Simulation summary

[DFT (PBEsol)] V3Sb [#223], on the lattice of Nb3Sb: minimum optical phonon frequency ω_min at the Γ point (imaginary modes negative) = -101.8 cm^-1
[MACE-MPA-0 (machine-learned potential)] NiLiBC [#129]: minimum optical phonon frequency ω_min at the Γ point (imaginary modes negative) = -117.3 cm^-1
[PET-OMAD-S (machine-learned potential)] AlCu [R-3m]: minimum optical phonon frequency ω_min at the Γ point (imaginary modes negative) = 139.3 cm^-1
[DFT (PBEsol)] CaC2 [#139], at 10 GPa: minimum optical phonon frequency ω_min at the Γ point (imaginary modes negative) = 310.8 cm^-1
[DFT (PBEsol)] ZrHfN2 [#129]: minimum optical phonon frequency ω_min at the Γ point (imaginary modes negative) = 115.6 cm^-1, e-ph resistivity at 300 K (I ∥ ab) = 11.82 μΩ-cm, ρc (phonon-limited, 300 K) = 13.58 μΩ-cm, electron-phonon coupling parameter = 0.699, electronic mean free path at T = 300 K = 5.889 nm
[DFT (PBEsol)] w-BN [P63mc]: minimum optical phonon frequency ω_min at the Γ point (imaginary modes negative) = 468.1 cm^-1, mean κ_lat (T = 300 K) = 714.6 W m-1 K-1, basal-plane (⊥ c) lattice thermal conductivity at T = 300 K = 734.1 W m-1 K-1, c-axis κ_lat at 300 K = 675.5 W m-1 K-1, average κL at 300 K (isotopically pure) = 1332 W m-1 K-1; vs experiment: BN (P63/mmc): thermal conductivity = 390 W/(m K) (polycrystal, in the basal plane, 295 K, steady state); BN (hexagonal (α-BN), P63/mmc): thermal conductivity = 2.9 W/(m K) (along c); BN (phase not stated): thermal conductivity = 60 W/(m K) (ceramic, 298 to 373 K)
[PET-OMAD-S (machine-learned potential)] WNbTaC3 [#107]: minimum optical phonon frequency ω_min at the Γ point (imaginary modes negative) = 77.29 cm^-1
[DFT (PBEsol)] RhO2 [P42/mnm], on the lattice of IrO2: minimum optical phonon frequency ω_min at the Γ point (imaginary modes negative) = 167.1 cm^-1, e-ph resistivity at 300 K (I ∥ ab) = 10.25 μΩ-cm, ρc (phonon-limited, 300 K) = 13.04 μΩ-cm, electron-phonon coupling parameter = 0.171, electronic mean free path at T = 300 K = 11.28 nm; vs experiment: RhO2 (P42/mnm): resistivity = 80 μΩ cm (film, 295 K)
[PET-OMAD-S (machine-learned potential)] alpha-Ti [P63/mmc], -3.6% biaxial strain in the (0001) plane, other dimensions held: minimum optical phonon frequency ω_min at the Γ point (imaginary modes negative) = 106.6 cm^-1
[DFT (PBEsol)] rhombohedral BaTiO3 [R3m]: minimum optical phonon frequency ω_min at the Γ point (imaginary modes negative) = 163.5 cm^-1
[DFT (PBEsol)] Na2SiO3 [Cmc21]: minimum optical phonon frequency ω_min at the Γ point (imaginary modes negative) = 135.3 cm^-1, ⟨ε∞⟩ = 2.454, static refractive index n(0) averaged over directions = 1.567; vs experiment: refractive index = 1.52 (at 589 nm)
[PET-OMAD-S (machine-learned potential)] HfTaC2 [P4/nmm]: minimum optical phonon frequency ω_min at the Γ point (imaginary modes negative) = 102.0 cm^-1
[PET-OMAD-S+D3(BJ) (machine-learned potential)] PdK2Cl4 [#123], +1.5% biaxial strain in the (001) plane, other dimensions held: minimum optical phonon frequency ω_min at the Γ point (imaginary modes negative) = 86.22 cm^-1
[DFT (PBEsol)] anti-CdI2-type Ag2F: minimum optical phonon frequency ω_min at the Γ point (imaginary modes negative) = 80.81 cm^-1, e-ph resistivity at 300 K (I ∥ ab) = 10.17 μΩ-cm, ρc (phonon-limited, 300 K) = 54.99 μΩ-cm, electron-phonon coupling parameter = 0.270, electronic mean free path at T = 300 K = 16.86 nm; vs experiment: resistivity = 90.9 μΩ cm (in the basal plane, 295 K, conductivity, along metallic layers)
[PET-OMat-S (machine-learned potential)] MoTaN [#160]: minimum optical phonon frequency ω_min at the Γ point (imaginary modes negative) = 107.4 cm^-1
[MACE-MPA-0 (machine-learned potential)] IrMoWTa [#216]: minimum optical phonon frequency ω_min at the Γ point (imaginary modes negative) = 109.2 cm^-1